First-principles data

[HSEsol] Mg3Sc2O6 (space group R3m): calculated minimum direct band gap = 4.523 eV, reciprocal of the direction-averaged inverse hole effective mass = 1.316 m₀
[MS2] Cs2TeS2 (space group Cmc21): calculated minimum direct band gap = 1.657 eV
[GW (G₀W₀@PBEsol)] MgCN2 (space group R-3m), biaxially strained by -1% in the (0001) plane: calculated minimum direct band gap = 6.659 eV
[TASK] CsSrBiBr6 (space group P312), (11-20) plane strained biaxially by +1.6%, remaining dimensions unchanged: calculated minimum direct band gap = 4.875 eV
[DFT-HSE06] SnO2 (space group Pbca), biaxially strained by +0.5% in the (001) plane: calculated minimum direct band gap = 2.510 eV, strain energy per atom = 0.330 meV/atom, average in-plane stress (tensile positive) = 0.926 GPa; vs expt.: unstrained SnO2 (tetragonal, P42/mnm): band gap 3.6 eV
[DD-PBE0] HfTiGe2O8 (space group I-4), +1.6% biaxial strain in the (001) plane: calculated minimum direct band gap = 4.141 eV, median optical transition energy = 9.334 eV
[B3LYP] MgSnSiO5 (space group Cc): calculated minimum direct band gap = 5.408 eV
[HSE06+D3] Br (space group I-43m): calculated minimum direct band gap = 2.414 eV, reciprocal of the direction-averaged inverse hole effective mass = 2.097 m₀
[PBEsol0] CsRbCd2P2 (space group P4mm): calculated minimum direct band gap = 1.813 eV
[DFT-r2SCAN] BaCaPb (space group Pnma), (100) plane strained biaxially by -1.5%, remaining dimensions unchanged: calculated minimum direct band gap = 0.496 eV
[MGGAC] TiSn3SSe7 (space group Pm), biaxially strained by -0.8% in the (001) plane (remark: doubtful: the gap is so narrow that the bands may be crossed or inverted): calculated minimum direct band gap = 0.677 eV
[DFT-HSE06] In2GaAlO6 (space group P-6m2), biaxially strained by +0.8% in the (0001) plane: calculated minimum direct band gap = 3.777 eV
[GW (G₀W₀@HSE06)] orthorhombic LaScO3 (space group Pnma): calculated minimum direct band gap = 6.866 eV; vs expt.: band gap 6.0 eV (onset of optical conductivity)
[DFT-HSE06] CaMgCu2P2 (11-20) surface (space group P-3m1), 7.9 Å thick: calculated minimum direct band gap = 1.052 eV
[r2SCAN+D4] Cd3Hg2Zn3S8 (space group P3m1), -1% biaxial strain in the (0001) plane: calculated minimum direct band gap = 0.978 eV
[DFT-HSE06] WSe2 (space group P-6m2), sheared by +1.8% between the [11-20] and [1-100] axes: calculated minimum direct band gap = 1.955 eV; vs expt.: unstrained WSe2 (2H, P63/mmc): smallest direct gap 1.73 eV
[AM05] FeGa3 (space group P42/mnm), +1.5% uniaxial strain along [100]: calculated minimum direct band gap = 0.659 eV
[DFT-HSE06] Al6NP2As3 (space group P3m1): calculated minimum direct band gap = 0.808 eV
[DSH] ScGaAlN3 (space group P3m1): calculated minimum direct band gap = 3.605 eV
[DFT-HSE06] Ba2GeO4 (space group I4/mmm), [001] axis strained by +2%, remaining dimensions unchanged: calculated minimum direct band gap = 4.438 eV, strain energy per atom = 2.493 meV/atom, longitudinal stress in uniaxial tension (+) or compression (−) = 2.525 GPa
[mTASK] Pb4Zr3O10 (space group I4/mmm): calculated minimum direct band gap = 3.566 eV
[mBEEF] Ba2GaVO6 (space group Fm-3m), at the lattice parameters of Ba2GaTaO6: calculated minimum direct band gap = 1.754 eV
[DFT-HSE06] monoclinic AlNbO4 (space group C2/m): calculated minimum direct band gap = 5.374 eV
[DFT-HSE06] RbLiHfF6 (space group P312): calculated minimum direct band gap = 9.482 eV
[DFT-HSE06] ZnHgGe2P3As (space group P1): calculated minimum direct band gap = 1.371 eV
[vdW-DF3-opt1] SrC2 (space group C2/c), at the lattice parameters of BaC2: calculated minimum direct band gap = 2.924 eV
[GW (G₀W₀@r2SCAN)] C3H20Cl2N2O5Pt (space group P-1), at 1.5 GPa: calculated minimum direct band gap = 4.695 eV
[r2SCAN+rVV10] C2N2Te (space group Cmce), P = 3 GPa: calculated minimum direct band gap = 3.177 eV
[PBEsol+D3(BJ)] C22H12S2 (space group P2_1), sheared by +3% between the [010] and [100] axes (remark: doubtful: the cells may differ in a second way, such as a distortion that only some of them made, so their differences needn't come from the stated change): calculated minimum direct band gap = 1.345 eV
[DFT-HSE06] CuInSn2O6 (space group R3), under uniaxial strain of -1.5% in the [0001] direction (remark: doubtful): calculated minimum direct band gap = 0.435 eV
[HSEsol] Sr2CaSe3 (space group Cmcm), sheared by +1.12% between the [001] and [010] axes: calculated minimum direct band gap = 2.638 eV
[DFT-HSE06] RbZn4As3 (space group P4/mmm), +1% biaxial strain in the (001) plane, other dimensions held: calculated minimum direct band gap = 0.531 eV; vs expt.: unstrained RbZn4As3 (P4/mmm): band gap 0.58 eV (polycrystal, Arrhenius fit of intrinsic resistivity above 595 K)